## Y (β, bcc, Im-3m, 2 atoms per cell, phase stable above 1485 C)
Measured results
unit cell volume: 69.43 Å³

## MnO (rhombohedrally distorted rock salt, R-3m, hexagonal axes, Z = 3, powder, neutron total scattering)
Measured results
unit cell volume: 65.2 Å³

## CuAlS2 (chalcopyrite, I-42d, Z = 4, 298 K)
Measured results
unit cell volume: 295.2 Å³

## Sb8Te3 (R-3m, hexagonal axes, Z = 3, powder, 90 K, diffraction)
Measured results
unit cell volume: 1010 Å³